Task: estimate the TPSS result for orthorhombic NbMoSi in Ima2 (remark: doubtful: it includes the strain energy of another functional's geometry).
Answer: ΔEf -0.5 eV/atom

Task: estimate the r²SCAN+rVV10 result for Tl2AuSbBr6 in P1.
Answer: ΔEf -0.6 eV/atom

Task: estimate the SevenNet-0 (machine-learned potential) result for Ga2AlNSb2 in P3m1.
Answer: ΔEf 0.1 eV/atom

Task: estimate the r²SCAN+U result for monoclinic La5V2O12 in C2.
Answer: ΔEf -3.4 eV/atom

Task: estimate the DFT-HSE06 result for monoclinic Zn3Si2GeP6 in C2 (remark: doubtful: it includes the strain energy of another functional's geometry).
Answer: ΔEf -0.3 eV/atom

Q: What does MS2 give for rhombohedral Sn5Se3Te2 in R-3m (remark: doubtful: it includes the strain energy of another functional's geometry)?
A: The ΔEf is -0.3 eV/atom.

Task: estimate the optB88-vdW result for tetragonal Cu2AuBiSe4 in I-42m (remark: doubtful: it includes the strain energy of another functional's geometry).
Answer: ΔEf -0.1 eV/atom

Task: estimate the DFT-r2SCAN result for tetragonal CuNpF6 in I4/m.
Answer: ΔEf -3.1 eV/atom

Task: estimate the r²SCAN+rVV10 result for ZnBe2Te3 in P3m1.
Answer: ΔEf -0.5 eV/atom

Task: estimate the r²SCAN+SOC result for triclinic ZnIn2S2Se2 in P1.
Answer: ΔEf -0.8 eV/atom

Task: estimate the DFT-r2SCAN result for cubic PdSnSe in P213.
Answer: ΔEf -0.5 eV/atom

Task: estimate the DFT-r2SCAN result for rhombohedral KBrF6 in R-3m.
Answer: ΔEf -1.6 eV/atom

Q: What does r²SCAN+U+rVV10 give for monoclinic CoBrF in C2/m?
A: The ΔEf is -1.4 eV/atom.

Q: What does DFT-PBE give for orthorhombic LaNi12B6 in Cmc21?
A: The ΔEf is -0.4 eV/atom.

Task: estimate the r²SCAN+rVV10 result for cubic ZrCoNi2P in F-43m.
Answer: ΔEf -0.6 eV/atom

Q: What does RPBE give for LiAlO2 in P41212?
A: The ΔEf is -2.6 eV/atom.
In the lab, LiAlO2 (P41212) shows a formation enthalpy of -1190 kJ/mol (298 K, Kubaschewski's thermochemical tables).